First-principles data

NbRuRhGa (I-4m2, tetragonal) by DFT (r2SCAN) => average volume per atom 14.7 Å3/atom
Ba4Sn (I4/m, tetragonal) by DFT (PBEsol) => average volume per atom 49.2 Å3/atom
CaP15 (P-1, triclinic) by r2SCAN+rVV10 => average volume per atom 20.5 Å3/atom
Mg5Se4Te (I4/m, tetragonal) by DFT (r2SCAN) => average volume per atom 21.6 Å3/atom
SiCl3 (R-3, rhombohedral) by PET-OMat-S+D3(BJ) (machine-learned potential) => average volume per atom 29.4 Å3/atom
Dy3Ni6Si2 (Im-3m, cubic) by DFT (r2SCAN) => average volume per atom 15.0 Å3/atom
CaVC (Pnma, orthorhombic) by DFT (r2SCAN) => average volume per atom 18.8 Å3/atom
CaHg3BrF (P4/nmm) by DFT (r2SCAN) => average volume per atom 25.1 Å3/atom
HfZr2S2Se4 (P3m1, trigonal), at 1.5 GPa by rVV10 => average volume per atom 24.0 Å3/atom
MgAg4Sb (C2/m, monoclinic) by DFT (r2SCAN) => average volume per atom 19.0 Å3/atom
BiAsSe (C2/m, monoclinic), at 1.5 GPa by BEEF-vdW => average volume per atom 28.3 Å3/atom
Y4IrTe2Se (P2/m) by r2SCAN+rVV10 => average volume per atom 26.9 Å3/atom
Ti2NAs (R3m, rhombohedral) by vdW-DF3-opt1 => average volume per atom 12.7 Å3/atom
Zr2PdZn3In2 (P-4m2, tetragonal) by MACE-MPA-0 (machine-learned potential) => average volume per atom 18.1 Å3/atom
NaLiPd2F6 (R3) by DFT (r2SCAN) => average volume per atom 12.7 Å3/atom
BeCN2 (I-42d, tetragonal), ε_biax = -0.75% in the (001) plane by mBEEF => average volume per atom 9.4 Å3/atom
FeVTe2 (Pmna) by r2SCAN+rVV10 => average volume per atom 23.7 Å3/atom
hafnium titanate (P21212, orthorhombic) by r2SCAN+rVV10 => average volume per atom 11.2 Å3/atom
Au2SbSn (Pm, monoclinic) by DFT (PBEsol) => average volume per atom 21.8 Å3/atom
Ge3Si2C3 (Fmm2) by TM (remark: doubtful: the cell isn't fully relaxed) => average volume per atom 13.2 Å3/atom
Nb4C2SeCl2 (R3m, rhombohedral) by optB86b-vdW => average volume per atom 15.8 Å3/atom
ZrTiPt2Si2 (P-4m2), -1.5% biaxial strain in the (001) plane by PET-OMAD-S (machine-learned potential) => average volume per atom 17.4 Å3/atom
Gd2RuO5 (P21/c, monoclinic) by DFT (r2SCAN) => average volume per atom 12.0 Å3/atom
Y2ScPt6Pd3 (C2/m, monoclinic), ε_biax = +1.5% in the (010) plane by DFT (PBEsol) => average volume per atom 16.6 Å3/atom
C8H10Br3Cu2NO2 (P-1) by r2SCAN+rVV10 => average volume per atom 12.0 Å3/atom
zirconium germanate (Cmmm, orthorhombic), ε_biax = -0.75% in the (001) plane by rigid-ion Morse (force field) => average volume per atom 11.0 Å3/atom [measured: unstrained ZrGeO4 (I41/a): volume = 10.41 Å³/atom (diffraction)]
Y4Zn3Ga (R-3m, rhombohedral), at 1 GPa by SevenNet-0 (machine-learned potential) => average volume per atom 22.6 Å3/atom
HfZrAl2 (Amm2, orthorhombic) by DFT (LDA) => average volume per atom 18.4 Å3/atom
Sc3Te (Cmcm, orthorhombic) by DFT (r2SCAN) => average volume per atom 23.7 Å3/atom
K2IrBr2F4 (C2/m) by DFT (r2SCAN) => average volume per atom 22.3 Å3/atom
RbAgSc2S4 (P-6m2, hexagonal) by PET-OMAD-S (machine-learned potential) => average volume per atom 21.0 Å3/atom
PdTe4 (P4/mmm, tetragonal) by r2SCAN+rVV10 => average volume per atom 28.4 Å3/atom